Simulation summary

Task: estimate the r2SCAN result for antiperovskite Lu3InN (Pm-3m).
Answer: ρ 10.75 g/cc, E_hull (compound itself excluded from the hull) -67 meV atom⁻¹, E_coh per atom 5.18 eV atom⁻¹ and density of states at the Fermi level 0.37 per eV per atom

Q: What does PBEsol give for B2 RuAl (under 12 GPa pressure)?
A: The computed band gap is 0.00 eV.
As measured, RuAl (Pm-3m) at ambient pressure has a band gap of 0 eV (metallic, no gap).

Q: What does PBE give for NaLiS (F-43m)?
A: The bulk modulus B_0 is 33 GPa.

Task: estimate the r2SCAN result for TaVC2 (R-3m).
Answer: maximum local magnetic moment 0.58 Bohr magnetons, saturation magnetization 0.00 T, abs(P(E_F)) 0.0 % and energy change from FM to the most stable non-FM ordering -10 meV per magnetic atom

Q: What does r2SCAN give for MnRhSn4 (I422)?
A: The ρ is 8.68 g/cc, the E_coh per atom is 3.78 eV atom⁻¹ and the density of states at the Fermi level is 0.329 per eV per atom.

Q: What does r2SCAN+rVV10 give for K2LiBAs2 (Pmmn)?
A: The V/N is 22.6 A^3/atom.

Q: What does PBEsol give for Hf2CP (R-3m)?
A: The E_f is -1.14 eV atom⁻¹.

Task: estimate the PBE+D4 result for In (I4/mmm) (+1% (110) biaxial strain).
Answer: V/N 26.3 A^3/atom
When unstrained In (I4/mmm) is measured, the volume is 26.02 Å³/atom (diffraction).

Q: What does r2SCAN+rVV10 give for VSb (Cmcm)?
A: The maximum local magnetic moment is 2.17 Bohr magnetons, the saturation magnetization is 0.00 T, the abs(P(E_F)) is 0.0 % and the energy change from FM to the most stable non-FM ordering is -194 meV per magnetic atom.

Task: estimate the MACE-MPA-0 (machine-learned potential) result for TiNbCN (P4/mmm).
Answer: G_H 174.3 GPa, Hill-averaged Young's modulus 436.9 GPa, elastic stiffness constant C11 507.3 GPa, elastic stiffness constant C12 255.3 GPa, elastic stiffness constant C13 111.7 GPa and elastic stiffness constant C33 685.5 GPa
In the lab, TiNbCN (alloy, Fm-3m) shows a Young's modulus of 460 GPa (sound velocity).

Task: estimate the r2SCAN+rVV10 result for PdUO4 (I4/mmm).
Answer: maximum local magnetic moment 0.69 Bohr magnetons, saturation magnetization 0.00 T and energy change from FM to the most stable non-FM ordering -21 meV per magnetic atom

Task: estimate the PBEsol result for KLiS (F-43m).
Answer: ρ 1.695 g/cc, mean NN distance 2.918 Å, average distance from Li to its 4 nearest neighbors 2.918 Å and average distance from K to its 4 nearest neighbors 2.918 Å

Task: estimate the r2SCAN result for ReMn3B4 (Pm).
Answer: total magnetic moment per atom 0.96 μB/atom

Task: estimate the r2SCAN+rVV10 result for CaBe(OH)4 (I4_1/a).
Answer: total magnetic moment per atom 0.00 μB/atom

Q: What does PBE give for zinc-blende BeS (F-43m) (remark: without LO-TO splitting)?
A: The highest phonon wavenumber at q = 0 (without LO–TO splitting) is 560 1/cm.

Q: What does r2SCAN give for AgCuAl2 (Fm-3m) (on the lattice of RhCuAl2)?
A: The density of states within about 0.2 eV of the Fermi energy is 0.290 states/eV per atom and the mean magnitude of the group velocity on the Fermi surface is 8.130 10⁵ m/s.

Task: estimate the r2SCAN result for DyB3O6 (C2).
Answer: V/N 11.8 A^3/atom

Task: estimate the HSE06's form, relaxed result for MgO (share: 47.5).
Answer: hybrid-functional self-trapping energy of a hole at the hybrid-relaxed geometry 0.49 eV and self-trapped hole level depth (hybrid functional, relaxed) 2.16 eV

Q: What does r2SCAN+rVV10 give for Pb10Si6O21Cl2 (P63/m)?
A: The V/N is 15.7 A^3/atom.

Task: estimate the r2SCAN result for LaMnPO (P4/nmm).
Answer: ρ 5.49 g/cc, E_hull (compound itself excluded from the hull) -163 meV atom⁻¹ and E_coh per atom 5.58 eV atom⁻¹

Q: What does rev-vdW-DF2 give for ThGeSe (I4/mmm)?
A: The total magnetic moment per atom is 0.00 μB/atom.

Q: What does vdW-DF-C09 give for a palladium substitutional on chromium (Pd_Cr) in thiospinel MgCr2S4 (x_Pd = 12.5%)?
A: The computed HOMO-LUMO energy gap ΔE_HL is 0.000 eV.

Q: What does r2SCAN+rVV10 give for Cs2RbCoCl6 (Fm-3m) (NM calculation)?
A: The ρ is 3.50 g/cc and the E_coh per atom is 3.33 eV atom⁻¹.

Task: estimate the PBEsol result for Ca6AsP2I3 (C2/m).
Answer: V/N 29.0 A^3/atom

Q: What does r2SCAN give for BaSrCrWO6 (F-43m)?
A: The maximum local magnetic moment is 2.18 Bohr magnetons, the saturation magnetization is 0.19 T, the abs(P(E_F)) is 100 % and the energy change from FM to the most stable non-FM ordering is 203.3 meV per magnetic atom.

Task: estimate the HSE06@PBE result for GaAl2As3 (P3m1).
Answer: computed band gap 1.87 eV

Task: estimate the r2SCAN result for Be3B2N4 (P63/mmc).
Answer: V/N 6.4 A^3/atom

Task: estimate the r2SCAN result for SmIrIn5 (P4/mmm).
Answer: ρ 9.36 g/cc, E_hull (compound itself excluded from the hull) -34 meV atom⁻¹ and density of states at the Fermi level 0.28 per eV per atom

Task: estimate the HSE06 result for Cu2InAlS4 (I-4).
Answer: computed minimum vertical gap between the valence and conduction bands 2.10 eV, ρ 4.11 g/cc and E_hull (compound itself excluded from the hull) 3 meV atom⁻¹

Q: What does phonons alone in PBEsol, at 300 K give for TiP (P6_3/mmc)?
A: The electron MFP at 300 K is 10.3 nm.

Q: What does r2SCAN+rVV10 give for ZrPdAu (Fdd2)?
A: The total magnetic moment per atom is 0.00 μB/atom.

Task: estimate the r2SCAN result for Gd2Pd5Pt (P4/mmm).
Answer: maximum local magnetic moment 7.02 Bohr magnetons, saturation magnetization 0.00 T and abs(P(E_F)) 0.0 %